compound & symmetry & method & max. atomic-sphere spin moment ms [μ_B] & lab value \\
\hline
monoclinic Hf2CrK2S6 & No. 12 & DFT (r2SCAN) & 3.36 & - \\
Y2FeNiSi4 & Amm2 & DFT (r2SCAN) & 1.47 & - \\
tetragonal Cu2Pd3V & No. 123 & DFT (r2SCAN) & 1.71 & - \\
cubic ZnCe & No. 221 & DFT (r2SCAN) & 1.08 & ordered moment 1.91 μB (for Ce, at 8 K, by neutron diffraction, on a single crystal) \\